Formula & Symmetry & Case & Theory & Remark & Result & experimental value \\
\hline
Ni$_4$Pt$_3$ & I4/mmm & - & r2SCAN meta-GGA & - & density of states at the Fermi level with spin-orbit coupling 0.91 per eV per atom; binding energy per atom relative to free atoms (SOC included) 4.87 eV per atom & - \\
Au$_2$In & Cmc2$_1$ & - & r2SCAN meta-GGA & - & absorptive part of the interband relative permittivity at 3 eV 6.3; absorptive part of the interband relative permittivity at 5 eV 4.0 & - \\
AcTiAsO$_2$ & Cmcm & - & r2SCAN meta-GGA & - & average atomic basin volume of actinium from Bader analysis 20.8 Å^3; average atomic basin volume of titanium from Bader analysis 9.3 Å^3; average atomic basin volume of arsenic from Bader analysis 28.1 Å^3; average atomic basin volume of oxygen from Bader analysis 13.2 Å^3 & - \\
Mn$_3$Co$_4$Si & R$\bar{3}$m & - & r2SCAN meta-GGA & - & current spin polarization P (majority minus minority) 100 %; minimum plasma frequency over all directions 2.37 eV; maximum directional plasma frequency ω$_p$,max 2.87 eV; ρ × λ 19.4 10⁻¹⁶ Ω m²; ρ$_{0λ}$ along the optimal transport axis 17.9 10⁻¹⁶ Ω m²; ρλ figure of merit along the least favorable axis 23.4 10⁻¹⁶ Ω m² & - \\
SnGeTe$_3$ & P$\bar{3}$1m & 119Sn Mössbauer spectrum & r²SCAN+rVV10 & - & chemical isomer shift of tin relative to SnO$_2$ or CaSnO$_3$ 2.90 mm/s; Sn quadrupole splitting -0.09 mm/s; principal EFG component V$_{zz}$ at the Sn site 1.03 ×10²¹ V/m²; EFG asymmetry parameter η at the Sn site 0.00 & - \\
ScAg$_5$ & C2/m & (010) in-plane biaxial strain of +2%, no out-of-plane cell relaxation & DFT (PBEsol) & - & calculated energy gap 0.0 eV & - \\
Sc$_2$FeIr$_5$B$_2$ & P4/mbm & - & r2SCAN meta-GGA & - & optical dielectric constant (real part, 633 nm) 15; imaginary part of the relative permittivity at 633 nm 26 & - \\
pyrochlore Bi2Sn2O7 & Fd-3m & -2% uniaxial strain along [110] & M08-SO & - & calculated energy gap 6.2 eV & unstrained Bi2Sn2O7 (phase not stated): optical gap = 2.75 eV (Tauc plot, hydrothermal powder, UV-vis diffuse reflectance) \\
MnGaGe & P4/nmm & -2.4% strain along the [100] axis, no transverse cell relaxation & AM05 & - & total magnetic moment per atom 0.6 μB per atom & unstrained MnGaGe (P4/nmm): saturation moment per atom = 0.5533 μB (4.2 K, saturation magnetization) \\
LaCuZnP$_2$ & P3m1 & 600 K & r2SCAN meta-GGA & - & intragrain lattice thermal conductivity along a for a grain size of 100 nm 2.3 W/mK; grain-interior phonon thermal conductivity parallel to b at 100 nm grain size 2.3 W/mK; lattice thermal conductivity along the c axis within a single 100 nm grain 1.1 W/mK & - \\
ZnAl$_2$B$_6$ & P6/mmm & - & TM & - & E$_{form}$ 0.0 eV per atom & - \\
Sr$_3$MgGa & Cmcm & - & r2SCAN meta-GGA & - & plasma frequency ω$_p$ 2.24 eV; v$_F$,rms 3.15 ×10⁵ m/s; ρ·λ 35.1 ×10⁻¹⁶ Ω m²; minimum unscreened plasma frequency 2.18 eV; largest principal value of ω$_p$ 2.32 eV; figure of merit ρλ along the optimal transport axis 34.4 ×10⁻¹⁶ Ω m² & - \\
HgCd$_2$Te$_2$S(010) & Cmc2$_1$ & - & r²SCAN+rVV10 & - & surface energy 0.3 J m⁻² & - \\
NaMgBrCl2 & Pnma & temperature: 300 & r2SCAN meta-GGA & - & κ$_L$ along c at 300 K (r2SCAN-BTE) 1.22 W/mK & - \\
Mg$_{11}$Ni$_4$Sn$_9$ & Cmmm & - & r2SCAN meta-GGA & - & N(E$_F$) 0.38 per eV per atom & - \\
CuCdPu$_2$O$_8$ & Cmmm & - & r2SCAN meta-GGA & - & volume 13 Å3/atom & - \\
Ag2CdSnTeS2Se & Cm & +1.2% uniaxial strain along [010] & SCAN0 & - & calculated energy gap 1.6 eV & - \\
SrV$_2$O$_6$ & C2/m & vanadium-site W ($\mathrm{W_{V}}$), under the most favorable growth conditions for the defect & r²SCAN with HSE06 band edges & further charges may be stable; The perfect crystal gains by a distortion that a defect or a carrier set off in another calculation, so it is probably unstable at 0 K, and these numbers are for the undistorted form & ΔE$_f$(q = +1) with the Fermi energy at the VBM -2.57 eV & - \\
Nb$_2$OsB$_2$ & P4/mnc & - & r2SCAN meta-GGA & - & principal EFG component V$_{zz}$ at the Nb site -3.78 ×10²¹ V/m²; EFG asymmetry parameter η at the Nb site 0.57; size of the Nb NMR quadrupolar coupling C$_Q$ 29.3 MHz; highest pure quadrupole resonance frequency of niobium 4.75 MHz; principal EFG component V$_{zz}$ at the B site -0.29 ×10²¹ V/m² & - \\
ZnSnAsP & R3m & - & r²SCAN + spin-orbit coupling & The undoped crystal's own electrons and holes change the coefficient by 10 μV/K or more up to 10¹⁹ per cm³ at 600 K and up to 10¹⁹ at 900 K, and the second set's often at heavier doping and lower temperature too. Those values, of which some even have their sign reversed, hang on the gap, and on giving electrons and holes the same relaxation time. r2SCAN usually makes a gap too narrow. HSE06 gives these bands a gap of 0.57 eV & undoped thermopower S at 300 K with relaxation time inversely proportional to the DOS -385 uV/K; undoped thermopower S at 600 K with relaxation time inversely proportional to the DOS -193 uV/K; undoped thermopower S at 900 K with relaxation time inversely proportional to the DOS -138 uV/K & - \\
Hf$_5$MoZn$_4$ & P4/mmm & - & r2SCAN meta-GGA & - & reflectance (λ = 450 nm) 50 %; reflectance (λ = 550 nm) 52 %; reflectance (λ = 633 nm) 53 %; reflectance (λ = 650 nm) 53 % & - \\
CuRhO$_2$(01$\bar{1}$2)/rhombohedral CuAlO$_2$(01$\bar{1}$2) & - & - & r²SCAN+rVV10 with HSE06 band edges & - & hole barrier from CuRhO$_2$ into CuAlO$_2$ 0.227 eV; electron barrier from CuAlO$_2$ into CuRhO$_2$ -0.979 eV & - \\
Ba$_3$AgTl$_2$ & Cmmm & - & r2SCAN meta-GGA & - & principal EFG component V$_{zz}$ at the Ag site 3.23 ×10²¹ V/m²; EFG asymmetry parameter η at the Ag site 0.81; principal EFG component V$_{zz}$ at the Tl site -5.25 ×10²¹ V/m²; EFG asymmetry parameter η at the Tl site 0.06 & - \\
Na$_{21}$CaZr$_{12}$O$_{35}$(NO$_2$) & Pm & start: r²SCAN & GW (G0W0@r²SCAN) & - & calculated energy gap 5.4 eV & - \\
Ca$_3$BPO$_3$ & P6$_3$/mmc & P-site As ($\mathrm{As_{P}}$), 1 in every 6 substituted & DFT-LDA & - & calculated width of the largest electronic gap close to E$_F$ 2.333 eV; calculated ε(lowest unoccupied) − ε(highest occupied) 2.333 eV & - \\
wurtzite CoO & P63mc & - & r²SCAN+U & - & principal EFG component V$_{zz}$ at the Co site -0.63 ×10²¹ V/m²; EFG asymmetry parameter η at the Co site 0.13; size of the Co NMR quadrupolar coupling C$_Q$ 6.36 MHz; highest pure quadrupole resonance frequency of cobalt 1.36 MHz; principal EFG component V$_{zz}$ at the O site -0.16 ×10²¹ V/m²; EFG asymmetry parameter η at the O site 0.94 & - \\
Ag2CdSiSe2S2 & Fmm2 & holes & r²SCAN + spin-orbit coupling & The undoped crystal's own electrons and holes change the coefficient by 10 μV/K or more up to 10¹⁸ per cm³ at 900 K, and the second set's often at heavier doping and lower temperature too. Those values hang on the gap, and on giving electrons and holes the same relaxation time. r2SCAN usually makes a gap too narrow. HSE06 gives these bands a gap of 1.54 eV & Seebeck coefficient at 600 K and a carrier concentration of 1e+18 cm⁻³ 649 uV/K; Seebeck coefficient at 600 K and a carrier concentration of 1e+19 cm⁻³ 452 uV/K; Seebeck coefficient at 600 K and a carrier concentration of 1e+20 cm⁻³ 259 uV/K; Seebeck coefficient at 600 K and a carrier concentration of 1e+21 cm⁻³ 100 uV/K & - \\
ZrFeNiSi$_2$ & I$\bar{4}$m2 & neutral antisite Ni on the Zr sublattice ($\mathrm{Ni_{Zr}}$), 25-atom supercell & DFT (PBEsol) & - & DOS within ~0.4 eV of E$_F$ 0.656 states/eV per atom & - \\
ScGaAl$_2$O$_6$ & C2/c & holes & r²SCAN + spin-orbit coupling & - & peak relaxation-time-normalized power factor at 300 K 16 ×10¹⁰ W/(m K² s); peak relaxation-time-normalized power factor at 600 K 30 ×10¹⁰ W/(m K² s); peak relaxation-time-normalized power factor at 900 K 32 ×10¹⁰ W/(m K² s) & - \\
SrNb$_4$Se$_8$ & C2/m & - & HSE06 hybrid DFT & - & size of the largest magnetic moment inside any niobium atomic sphere 0.46 μ_B & - \\
Ti$_3$Nb$_3$C$_4$Si$_2$ & P3m1 & - & rSCAN & - & DOS within ~0.4 eV of E$_F$ 0.361 states/eV per atom & - \\
MnNi$_6$In & P4/mmm & - & r2SCAN meta-GGA & - & logarithmic volume derivative of the magnetic moment 0.89; bulk modulus of elasticity 176 GPa & - \\